When C10H9BrRu (P21/m, Z = 2, 100 K, diffraction) is measured, the unit cell volume is 440.6 Å³.
Researchers measured CdIn2Te4 (tetragonal, I-4, Z = 2) and found that its unit cell volume is 474.7 Å³.
When La5Bi3Br (P63/mcm, Z = 2) is measured, the unit cell volume is 558.5 Å³.
When Cu6TlS4 (I4/mmm, 22 atoms per cell, powder diffraction) is measured, the unit cell volume is 377.4 Å³.
When C13H6O4S5 (Cm, Z = 2, 293 K, diffraction) is measured, the unit cell volume is 767.8 Å³.
Researchers measured Li2In2GeSe6 (Cc, 44 atoms per cell, 296 K, diffraction) and found that its unit cell volume is 1130 Å³.
When NaBi(MoO4)2 (scheelite-type, I-4, 24 atoms per cell, single crystal) is measured, the unit cell volume is 320.8 Å³.
Researchers measured Co2MnAl (L2_1, Fm-3m, Z = 4) and found that its unit cell volume is 190.7 Å³.